Q: What does r2SCAN+D3 give for LiGdF4 (space group I41/a)?
A: The elastic constant C33 is 166 GPa, the elastic constant C44 is 38.6 GPa and the elastic constant C66 is 24.1 GPa.

Task: estimate the DFT-HSE06 result for Ba5As2OSe (space group #123).
Answer: elastic constant C33 73.58 GPa, elastic constant C44 19.98 GPa, Poisson's ratio (Hill average) 0.253, longitudinal speed of sound in a polycrystal 3.748 km/s, transverse speed of sound in a polycrystal 2.155 km/s and elastic Debye temperature 218.9 K

Q: What does PBE+D3 give for sinoite (Si2ON2)?
A: The elastic constant C33 is 306 GPa, the elastic constant C44 is 133 GPa and the elastic constant C66 is 72.3 GPa.

Q: What does DFT-r2SCAN give for sillenite-type Bi12GeO20?
A: The elastic constant C33 is 128 GPa, the elastic constant C44 is 25.2 GPa and the elastic constant C66 is 25.2 GPa.
In experiments on it, the C44 is 25.5 GPa (cubic, single crystal).

Task: estimate the HSEsol result for fluorite ThO2.
Answer: elastic constant C33 397 GPa, elastic constant C44 85.9 GPa and elastic constant C66 85.9 GPa
In the lab, ThO2 (Fm-3m) shows a C44 of 79 GPa (fluorite, single crystal, 298 K).

Task: estimate the DFT-r2SCAN result for AlB2-type HfB2 (space group P6/mmm).
Answer: elastic constant C33 457 GPa, elastic constant C44 269 GPa and elastic constant C66 278 GPa

Task: estimate the r2SCAN0 result for NbFeSb (space group F-43m).
Answer: elastic constant C33 208 GPa, elastic constant C44 58.5 GPa and elastic constant C66 58.5 GPa

Q: What does optB86b-vdW give for SnPtS2Se2 (space group #187)?
A: The elastic constant C33 is 68.13 GPa, the elastic constant C44 is 3.94 GPa and the Poisson's ratio (Hill average) is 0.383.

Q: What does DFT-PBEsol give for Sc3AlO (space group #194)?
A: The elastic constant C33 is 206.9 GPa, the elastic constant C44 is 56.05 GPa, the Poisson's ratio (Hill average) is 0.220, the longitudinal speed of sound in a polycrystal is 7.168 km/s, the transverse speed of sound in a polycrystal is 4.293 km/s and the elastic Debye temperature is 553.5 K.

Task: estimate the DFT-PBE result for δ-Ni2Si.
Answer: elastic constant C33 324 GPa, elastic constant C44 52.6 GPa and elastic constant C66 66.3 GPa

Task: estimate the DFT-PBEsol result for Mg4IrRhSn2 (space group #187).
Answer: elastic constant C33 132.9 GPa, elastic constant C44 40.37 GPa, Poisson's ratio (Hill average) 0.305, longitudinal speed of sound in a polycrystal 4.716 km/s, transverse speed of sound in a polycrystal 2.497 km/s and elastic Debye temperature 311.5 K

Q: What does r2SCANh give for KF (space group Fm-3m)?
A: The elastic constant C33 is 78.3 GPa, the elastic constant C44 is 12.5 GPa and the elastic constant C66 is 12.5 GPa.
In experiments on it, the C44 is 12.5 GPa (cubic, single crystal, 298 K).

Task: estimate the DFT-r2SCAN result for Ti2WCo6Ni3 (space group #160).
Answer: elastic constant C33 473.4 GPa, elastic constant C44 111.2 GPa, Poisson's ratio (Hill average) 0.284, longitudinal speed of sound in a polycrystal 6.491 km/s, transverse speed of sound in a polycrystal 3.566 km/s and elastic Debye temperature 528.2 K

Q: What does DFT-PBEsol give for GeWF6 (space group R-3)?
A: The elastic constant C33 is 37.23 GPa, the elastic constant C44 is 21.34 GPa, the Poisson's ratio (Hill average) is 0.201, the longitudinal speed of sound in a polycrystal is 2.177 km/s, the transverse speed of sound in a polycrystal is 1.332 km/s and the elastic Debye temperature is 175.5 K.

Task: estimate the DFT-PBEsol result for Zr4AlAsN2 (space group #187).
Answer: elastic constant C33 282.6 GPa, elastic constant C44 130.0 GPa, Poisson's ratio (Hill average) 0.237, longitudinal speed of sound in a polycrystal 6.759 km/s, transverse speed of sound in a polycrystal 3.970 km/s and elastic Debye temperature 522.2 K

Task: estimate the rev-vdW-DF2 result for α-Mg2SiO4.
Answer: elastic constant C33 312 GPa, elastic constant C44 77.6 GPa and elastic constant C66 65.0 GPa

Task: estimate the r2SCAN+D3 result for filled skutterudite LaFe4Sb12.
Answer: elastic constant C33 205 GPa, elastic constant C44 55.9 GPa and elastic constant C66 55.9 GPa

Q: What does rVV10 give for beta-GaS?
A: The elastic constant C33 is 44.6 GPa, the elastic constant C44 is 10.0 GPa and the elastic constant C66 is 38.8 GPa.
In the lab, GaS (P63/mmc) shows a C33 of 36.4 GPa (β, neutron scattering), a C44 of 9.8 GPa (Brillouin scattering by Polian et al.) and a C66 of 44.3 GPa (Brillouin scattering by Polian et al.).

Q: What does DFT-PBEsol give for YScSi (space group #139)?
A: The elastic constant C33 is 188.7 GPa, the elastic constant C44 is 45.13 GPa, the Poisson's ratio (Hill average) is 0.233, the longitudinal speed of sound in a polycrystal is 5.947 km/s, the transverse speed of sound in a polycrystal is 3.507 km/s and the elastic Debye temperature is 412.4 K.

Q: What does DFT-HSE06 give for Y3LiCu2 (space group #123)?
A: The elastic constant C33 is 58.51 GPa, the elastic constant C44 is 30.25 GPa, the Poisson's ratio (Hill average) is 0.258, the longitudinal speed of sound in a polycrystal is 4.144 km/s, the transverse speed of sound in a polycrystal is 2.368 km/s and the elastic Debye temperature is 276.6 K.

Task: estimate the DFT-HSE06 result for TlLuTe2 (space group #194) (at the lattice parameters of CsLuTe2).
Answer: elastic constant C33 34.75 GPa, elastic constant C44 6.02 GPa, Poisson's ratio (Hill average) 0.232, longitudinal speed of sound in a polycrystal 2.153 km/s, transverse speed of sound in a polycrystal 1.272 km/s and elastic Debye temperature 124.3 K

Q: What does optB88-vdW give for Mg2Si (space group Fm-3m)?
A: The elastic constant C33 is 117 GPa, the elastic constant C44 is 45.4 GPa and the elastic constant C66 is 45.4 GPa.
When it is measured, the C44 is 46 GPa.

Q: What does DFT-PBEsol give for MgPt6Ga (space group P4/mmm)?
A: The elastic constant C33 is 315.1 GPa, the elastic constant C44 is 117.8 GPa, the Poisson's ratio (Hill average) is 0.324, the longitudinal speed of sound in a polycrystal is 4.458 km/s, the transverse speed of sound in a polycrystal is 2.275 km/s and the elastic Debye temperature is 308.9 K.

Q: What does revTPSS give for Ca3Ga3TaSi2O14 (space group P321)?
A: The elastic constant C33 is 218 GPa, the elastic constant C44 is 27.1 GPa and the elastic constant C66 is 37.0 GPa.
In experiments on Ca3Ga3TaSi2O14 (P321), the C33 is 218.3 GPa (4.2 K, ultrasonic pulse-echo), the C44 is 41.5 GPa (impedance and pulse-echo) and the C66 is 40.6 GPa (impedance and pulse-echo).

Task: estimate the BEEF-vdW result for RbKCaH4 (space group #107).
Answer: elastic constant C33 34.80 GPa, elastic constant C44 11.99 GPa, Poisson's ratio (Hill average) 0.209, longitudinal speed of sound in a polycrystal 4.387 km/s, transverse speed of sound in a polycrystal 2.660 km/s and elastic Debye temperature 315.9 K

Q: What does DFT-HSE06 give for TiFeNiSi2 (space group I-4m2)?
A: The elastic constant C33 is 366.2 GPa, the elastic constant C44 is 88.66 GPa, the Poisson's ratio (Hill average) is 0.285, the longitudinal speed of sound in a polycrystal is 7.533 km/s, the transverse speed of sound in a polycrystal is 4.133 km/s and the elastic Debye temperature is 589.6 K.

Q: What does DFT-PBEsol give for Y4SeTe2 (space group R-3m)?
A: The elastic constant C33 is 103.7 GPa, the elastic constant C44 is 43.66 GPa, the Poisson's ratio (Hill average) is 0.287, the longitudinal speed of sound in a polycrystal is 4.210 km/s, the transverse speed of sound in a polycrystal is 2.301 km/s and the elastic Debye temperature is 252.3 K.

Task: estimate the DFT-HSE06 result for HfZr7N8 (space group #187).
Answer: elastic constant C33 579.5 GPa, elastic constant C44 123.8 GPa and Poisson's ratio (Hill average) 0.246

Task: estimate the DFT-r2SCAN result for HgAsP (space group R3m).
Answer: elastic constant C33 20.92 GPa, elastic constant C44 2.80 GPa and Poisson's ratio (Hill average) 0.271

Q: What does DFT-PBEsol give for Ru5Au (space group #123) (at the lattice parameters of Pt5Au)?
A: The elastic constant C33 is 231.1 GPa, the elastic constant C44 is 81.57 GPa, the Poisson's ratio (Hill average) is 0.259, the longitudinal speed of sound in a polycrystal is 4.733 km/s, the transverse speed of sound in a polycrystal is 2.699 km/s and the elastic Debye temperature is 359.3 K.

Q: What does r2SCANh give for γ-Ge3N4?
A: The elastic constant C33 is 425 GPa, the elastic constant C44 is 253 GPa and the elastic constant C66 is 253 GPa.

Task: estimate the DFT-HSE06 result for Zr2VMoGa2 (space group #115).
Answer: elastic constant C33 299.7 GPa, elastic constant C44 97.47 GPa and Poisson's ratio (Hill average) 0.328